1. TiSnTe3 [Pnma]: r²SCAN+rVV10 distance to the convex hull 40 meV per atom, cohesive energy 3.75 eV atom⁻¹, Fermi-level density of states 0.11 per eV per atom, Sommerfeld parameter γ from the bare DOS at EF 1.30 mJ/(mol K²), theoretical density 6.02 g/cm³, formation energy with SOC -0.566 eV atom⁻¹
2. Ca2Co2O5 [#123]: PBEsol+DMFT (remark: not the ground state) γel 142.11 mJ/(mol K²)
3. HfCo [#71]: r²SCAN distance to the convex hull 109 meV per atom, cohesive energy 5.85 eV atom⁻¹, Fermi-level density of states 0.52 per eV per atom, Sommerfeld parameter γ from the bare DOS at EF 2.48 mJ/(mol K²), theoretical density 12.52 g/cm³, formation energy with SOC -0.314 eV atom⁻¹; vs experiment: HfCo (Pm-3m): formation enthalpy = -95 kJ/mol (experimental value quoted from Guo and Kleppa)
4. Sc3MnNi2 [#123]: r²SCAN distance to the convex hull 36 meV per atom, cohesive energy 4.42 eV atom⁻¹, Fermi-level density of states 0.64 per eV per atom, Sommerfeld parameter γ from the bare DOS at EF 9.06 mJ/(mol K²), theoretical density 5.05 g/cm³
5. K2TlCeS4 [#10]: r²SCAN+rVV10 distance to the convex hull 56 meV per atom, cohesive energy 4.03 eV atom⁻¹, Fermi-level density of states 0.75 per eV per atom, Sommerfeld parameter γ from the bare DOS at EF 14.08 mJ/(mol K²), theoretical density 4.30 g/cm³, formation energy with SOC -1.414 eV atom⁻¹
6. BaAg2Te2 [#139]: r²SCAN entropy at 298.15 K 267.25 J/(mol K)
7. Fe2CoNi2Ir7 [#65], superlattice period 1 + 1: PBEsol+DMFT γel 61.12 mJ/(mol K²)
8. Sc6Fe5Al7 [P63/mcm]: r²SCAN distance to the convex hull 0.0 meV per atom, cohesive energy 4.44 eV atom⁻¹, Fermi-level density of states 0.63 per eV per atom, Sommerfeld parameter γ from the bare DOS at EF 26.6 mJ/(mol K²), theoretical density 4.12 g/cm³